DFT results

[r2SCAN] scheelite-type strontium molybdate: a-axis length = 5.412 angstrom, cell length c = 11.982 angstrom [measured: a = 5.38, c = 11.98 Å (H0_4 type)]
[r2SCAN+D3(BJ)] C12H24N2S2 (P-1), under an applied pressure of 1.5 GPa: a-axis length = 4.366 angstrom, b = 5.883 angstrom, cell length c = 13.58 angstrom, density = 1.362 g/cm³, average nearest-neighbor distance ⟨dNN⟩ = 1.124 angstrom, smallest first-neighbour distance of sulfur = 1.668 angstrom
[PBEsol] Ge3Sn2S3Se2 (R3m), under an applied pressure of 2 GPa: a-axis length = 3.898 angstrom, cell length c = 48.49 angstrom, density = 5.539 g/cm³, average nearest-neighbor distance ⟨dNN⟩ = 2.698 angstrom, average distance from the Ge site to its 6 nearest neighbors = 2.710 angstrom
[r2SCAN] vysotskite (palladium(II) sulfide): a-axis length = 6.489 angstrom, cell length c = 6.637 angstrom [measured: a = 6.429, c = 6.611 Å (tetragonal, single crystal, X-ray diffraction)]
[PBEsol] Sr3CaSe4 (Pm-3m), silver on the strontium site, 1 out of 12: a-axis length = 6.092 angstrom, mean dopant-site bond length (CN = 6) = 2.936 angstrom, change in average atomic volume = -1.911 %
[PBE] YAG (yttrium aluminum garnet): a-axis length = 12.109 angstrom [measured: a = 12.01 Å (cubic, 300 K)]
[optB88-vdW] black orthorhombic cesium lead triiodide: a-axis length = 9.182 angstrom, b = 12.534 angstrom, cell length c = 8.194 angstrom [measured: a = 10.45, b = 4.796, c = 17.76 Å (single crystal, 295 K, single-crystal X-ray diffraction, on the paper's own axes)]
[r2SCAN] magnesium germanide (P4/nmm), cadmium on the magnesium site (12-fold site), 1 out of 16: a-axis length = 4.201 angstrom, cell length c = 6.925 angstrom, mean dopant-site bond length (CN = 12) = 3.010 angstrom, change in average atomic volume = 0.137 %
[PBEsol] RuCo2Ni2Al5 (R3m): a-axis length = 4.064 angstrom, cell length c = 24.93 angstrom, density = 6.582 g/cm³, average nearest-neighbor distance ⟨dNN⟩ = 2.461 angstrom
[r2SCAN+rVV10] TiHf2S2Se4 (P3m1), at 0.5 GPa: a-axis length = 3.642 angstrom, cell length c = 17.95 angstrom, density = 6.323 g/cm³, average nearest-neighbor distance ⟨dNN⟩ = 2.572 angstrom, average distance from the Hf site to its 6 nearest neighbors = 2.619 angstrom
[r2SCAN] SrSc2In3 (P4/mmm): a-axis length = 3.685 angstrom, cell length c = 11.31 angstrom, density = 5.643 g/cm³, average nearest-neighbor distance ⟨dNN⟩ = 3.157 angstrom, shortest interatomic distance d_min = 3.089 angstrom
[HSE06] high-temperature Ru2Ge3, under an applied pressure of 6 GPa: a-axis length = 5.657 angstrom, cell length c = 9.120 angstrom, density = 9.560 g/cm³, average nearest-neighbor distance ⟨dNN⟩ = 2.376 angstrom, smallest first-neighbour distance of germanium = 2.351 angstrom, distance from germanium to the furthest atom in its first coordination sphere = 2.574 angstrom [measured: Ru2Ge3 (orthorhombic, Pbcn) at ambient pressure: density 9.23 g/cm³; Ru2Ge3 (tetragonal Ru2Si3 type, P-4c2) at ambient pressure: a = 5.709 Å (x-ray diffraction)]
[r2SCAN] Mg5Zn2O7 (I4/mmm), under an applied pressure of 10 GPa: a-axis length = 2.936 angstrom, cell length c = 29.03 angstrom, density = 4.835 g/cm³, average nearest-neighbor distance ⟨dNN⟩ = 2.063 angstrom, smallest first-neighbour distance of zinc = 2.076 angstrom, distance from zinc to the furthest atom in its first coordination sphere = 2.101 angstrom
[r2SCAN] BaPbTa2O6 (P4/mmm): a-axis length = 4.073 angstrom, cell length c = 8.172 angstrom, density = 9.829 g/cm³, average nearest-neighbor distance ⟨dNN⟩ = 2.206 angstrom, smallest first-neighbour distance of tantalum = 2.035 angstrom, distance from tantalum to the furthest atom in its first coordination sphere = 2.050 angstrom
[r2SCAN] La2PdAs2 (P63/mmc), ε_biax = +2% in the (0001) plane: a-axis length = 4.487 angstrom, cell length c = 14.90 angstrom, density = 6.830 g/cm³, average nearest-neighbor distance ⟨dNN⟩ = 2.916 angstrom, smallest first-neighbour distance of lanthanum = 3.132 angstrom, distance from lanthanum to the furthest atom in its first coordination sphere = 3.250 angstrom
[r2SCAN] tetragonal SnTiO3 (P4mm): a-axis length = 3.812 angstrom, density = 5.391 g/cm³, average nearest-neighbor distance ⟨dNN⟩ = 1.954 angstrom, mean interatomic distance between tin and its 8 nearest neighbouring atoms = 2.593 angstrom
[HSE06] CsTa3O6(SeO3)2 (P-3m1): a-axis length = 5.535 angstrom, cell length c = 10.892 angstrom [measured: a = 5.515, c = 10.571 Å (293 K, diffraction)]
[MS2] thallium bismuth telluride (R-3m): a-axis length = 4.505 angstrom, cell length c = 23.179 angstrom [measured: a = 4.526, c = 23.116 Å (CsCl2I type)]
[r2SCAN] Cd4HgS4Se (P1), arsenic on the sulfur site (site 4 of 4), 1 out of 16: a-axis length = 4.196 angstrom, b = 5.956 angstrom, cell length c = 11.11 angstrom, mean dopant-site bond length (CN = 4) = 2.564 angstrom, change in average atomic volume = 0.471 %
[r2SCAN] zinc molybdate (I41/a) (remark: doubtful): a-axis length = 4.805 angstrom, cell length c = 11.65 angstrom, average nearest-neighbor distance ⟨dNN⟩ = 1.832 angstrom
[r2SCAN] Pd12AuIn3 (P4/mmm): a-axis length = 4.013 angstrom, cell length c = 15.75 angstrom
[r2SCAN] Mg6SiO8 (Fm-3m), Al substituting for Mg, 1 in 12: a-axis length = 8.349 angstrom, mean dopant-site bond length (CN = 6) = 1.999 angstrom, change in average atomic volume = 1.539 %
[r2SCAN] HfAgZn6 (P4/mmm): a-axis length = 4.149 angstrom, cell length c = 7.142 angstrom, density = 9.166 g/cm³, average nearest-neighbor distance ⟨dNN⟩ = 2.718 angstrom
[r2SCAN] WRu2Si (P4/mmm): a-axis length = 2.854 angstrom, cell length c = 6.608 angstrom, density = 12.77 g/cm³, average nearest-neighbor distance ⟨dNN⟩ = 2.546 angstrom